Compound	Symmetry	System	Functional	Result	measured
Zn2Al2S5	P21	-	r²SCAN shifted to the HSE06 gap	principal refractive index at 589 nm (axis inclined 3° to c) 2.27; refractive index (589 nm, nearly ⊥ bc plane) 2.28; real part of the refractive index for E ∥ b at 589 nm 2.29	-
BaGd$_{2}$NiO$_{5}$	Immm	-	DFT (r2SCAN)	surface energy of the most stable facet and termination 0.98 J m-2	-
Co$_{2}$VO$_{5}$	Cc	-	r²SCAN+U	mean atomic volume 10.2 Å³/atom	-
Mg$_{3}$PtO$_{2}$(BO$_{3}$)$_{2}$	C2/m	temp. 600 K	DFT (r2SCAN)	κ-weighted median phonon group velocity for transport along the least conductive direction 2.7 km s⁻¹; κ-weighted median phonon lifetime for transport along the least conductive direction 13 ps	-
La$_{5}$YAu$_{4}$In$_{2}$	I4mm	-	DFT-PBEsol	lowest zone-center optical phonon frequency (negative if imaginary) 25.17 cm⁻¹	-
CsRbTiS$_{3}$	C2/m	-	r²SCAN+SOC	spin-orbit-induced spin splitting in the valence band 0.00 meV; k-linear spin-splitting coefficient of the valence band 0.00 eV Å; conduction-band spin splitting 0.00 meV; spin-splitting coefficient α for conduction electrons 0.00 eV Å	-
MAB phase manganese aluminum boride	-	-	DFT (r2SCAN)	mean atomic volume 9.6 Å³/atom	volume 9.35 Å³/atom (diffraction)
Si(110) [Fd$\bar{3}$m] with a NdGaO$_{3}$(100) [Pnma] overlayer	-	-	r²SCAN+rVV10	work of interfacial separation 2.09 J m-2; d$_{min}$ (film–substrate) 1.76 Å; dipole-induced potential shift at the interface -2.01 eV	-